At the r2SCAN+U level, rhombohedral Lu2NiTiO6 (R-3) shows an antiferromagnetic transition temperature of 9.9 K, a T_MFA of 13 K, a Weiss constant θ of -17 K, a magnon band width of 3.9 meV and a max. magnon speed of 2.6 km s⁻¹.
According to r2SCAN+U, KMnF3 (I4/mcm) has an antiferromagnetic transition temperature of 83 K, a T_MFA of 117 K, a Weiss constant θ of -126 K, a magnon band width of 12 meV and a max. magnon speed of 4.5 km s⁻¹. Experimentally, KMnF3 (I4/mcm) has a Néel temperature of 86.6 K (by photopyroelectric calorimetry, on a single crystal). Experimentally, KMnF3 (Pm-3m) has a Curie-Weiss temperature of -158 K (single crystal, Curie-Weiss fit above 200 K, magnetic susceptibility).
According to r²SCAN, monoclinic Sr6ZnRu2O12 (C2/m) has an antiferromagnetic transition temperature of 79 K, a T_MFA of 377 K, a Weiss constant θ of -419 K, a magnon band width of 67 meV, a max. magnon speed of 28 km s⁻¹ and a velocity of the slowest spin waves of 1.7 km s⁻¹.
According to r²SCAN, tetragonal Hf2FeAu (P4/mmm) has an antiferromagnetic transition temperature of 711 K, a T_MFA of 945 K, a Weiss constant θ of 757 K and a magnon band width of 374 meV.
At the r2SCAN+U level, orthorhombic Bi2MoSbO8 (Cmmm) shows an antiferromagnetic transition temperature of 11 K, a T_MFA of 27 K, a Weiss constant θ of -26 K, a magnon band width of 15 meV and a max. magnon speed of 13 km s⁻¹.
According to r2SCAN+rVV10, orthorhombic CsGdZnTeSe2 (Cmcm) has an antiferromagnetic transition temperature of 4.2 K, a T_MFA of 10 K, a Weiss constant θ of -10 K, a magnon band width of 0.74 meV and a max. magnon speed of 0.43 km s⁻¹.
At the r²SCAN level, orthorhombic VCrB (Cmcm) (remark: The state that began with all its spins parallel has lost its moments, and lies 55 meV per spin above this order in r2SCAN, which is far less than parallel spins do in the model. So its spins don't follow the model, and none of these values can be relied on) shows an antiferromagnetic transition temperature of 1560 K, a T_MFA of 2530 K, a Weiss constant θ of -3860 K, a magnon band width of 919 meV, a max. magnon speed of 250 km s⁻¹ and a velocity of the slowest spin waves of 130 km s⁻¹.
According to r²SCAN, tetragonal Ba2FeO3Br (P4/nmm) has an antiferromagnetic transition temperature of 283 K, a T_MFA of 640 K, a Weiss constant θ of -610 K, a magnon band width of 70 meV and a max. magnon speed of 31 km s⁻¹.
At the r2SCAN+U level, monoclinic LiSrCoF6 (P2_1/c) shows an antiferromagnetic transition temperature of 1.7 K, a T_MFA of 2.3 K, a Weiss constant θ of -1.2 K, a magnon band width of 0.36 meV, a max. magnon speed of 0.14 km s⁻¹ and a velocity of the slowest spin waves of 0.09 km s⁻¹.
According to r2SCAN+rVV10, orthorhombic Rb2AgBrCl3 (Amm2) has an antiferromagnetic transition temperature of 68 K, a T_MFA of 112 K, a Weiss constant θ of -112 K, a magnon band width of 59 meV, a max. magnon speed of 47 km s⁻¹ and a velocity of the slowest spin waves of 7.9 km s⁻¹.
At the r²SCAN level, tetragonal Sr3CoON2 (P4/mmm) shows an antiferromagnetic transition temperature of 48 K, a T_MFA of 78 K, a Weiss constant θ of -15 K, a magnon band width of 19 meV, a max. magnon speed of 6.9 km s⁻¹ and a velocity of the slowest spin waves of 3.9 km s⁻¹.
At the r²SCAN level, rhombohedral TiVO3 (R3c) shows an antiferromagnetic transition temperature of 210 K, a T_MFA of 300 K, a Weiss constant θ of -314 K, a magnon band width of 60 meV and a max. magnon speed of 19 km s⁻¹.
At the r²SCAN level, hexagonal TiCuSi (P-62m) shows an antiferromagnetic transition temperature of 403 K, a T_MFA of 492 K, a Weiss constant θ of 152 K, a magnon band width of 399 meV and a max. magnon speed of 85 km s⁻¹.
According to r2SCAN+U, triclinic Na2NiZr(P2O7)2 (P1) has an antiferromagnetic transition temperature of 2.8 K, a T_MFA of 6.7 K, a Weiss constant θ of -6.7 K, a magnon band width of 1.8 meV, a max. magnon speed of 1.5 km s⁻¹ and a velocity of the slowest spin waves of 0.08 km s⁻¹.
At the r²SCAN level, orthorhombic MoRuP shows an antiferromagnetic transition temperature of 126 K, a T_MFA of 183 K, a Weiss constant θ of 120 K, a magnon band width of 195 meV and a max. magnon speed of 27 km s⁻¹.
At the r²SCAN level, orthorhombic ScHfAl2 (Cmmm) shows an antiferromagnetic transition temperature of 149 K, a T_MFA of 210 K, a Weiss constant θ of 113 K and a magnon band width of 345 meV.
According to r2SCAN+U, garnet-type Ca3Fe2Ge3O12 has an antiferromagnetic transition temperature of 11 K, a T_MFA of 21 K, a Weiss constant θ of -43 K, a magnon band width of 2.9 meV and a max. magnon speed of 1.2 km s⁻¹. In the lab, Ca3Fe2Ge3O12 (Ia-3d) shows a Néel temperature of 12.6 K (garnet, Mössbauer spectroscopy).